HgCdTe2 [I-42d] was studied in r2SCAN+rVV10, where its volume per atom equals 35 Å^3/atom.

Within PBEsol, rhombohedral ordered Al0.5Ga0.5N [R-3m] is found to have a volume per atom of 9 Å^3/atom.

orthorhombic ZnKPO4 [Pna21] was studied in r2SCAN+rVV10, where its volume per atom equals 14 Å^3/atom. In the lab, ZnKPO4 (Pna21) shows a volume of 15.30 Å³/atom (diffraction).

Cs2PmUSe4 [P2/m] was studied in r2SCAN+rVV10, where its volume per atom equals 34 Å^3/atom.

orthorhombic Ga4InMg3 [Pmma] was studied in r²SCAN, where its volume per atom equals 19 Å^3/atom.

monoclinic ScFeCuO4 [P2/m] was studied in r2SCAN+U, where its volume per atom equals 11 Å^3/atom.

Within r²SCAN, monoclinic Rh4TiHf2As4 [Pm] is found to have a volume per atom of 17 Å^3/atom.

rhombohedral Mn4Pt3 [R3] (at 20 GPa) was studied in HSE12s (remark: not the ground state; doubtful), where its volume per atom equals 14 Å^3/atom.

monoclinic Si3CO8 [C2] was studied in r2SCAN+D3(BJ), where its volume per atom equals 14 Å^3/atom.

rhombohedral Ag3Na3Sb2 [R-3m] was studied in r²SCAN, where its volume per atom equals 26 Å^3/atom.

monoclinic CaN2H4 [P21/c] was studied in r²SCAN, where its volume per atom equals 10 Å^3/atom.

tetragonal BiIn2Se [I41/amd] was studied in r2SCAN+rVV10, where its volume per atom equals 27 Å^3/atom.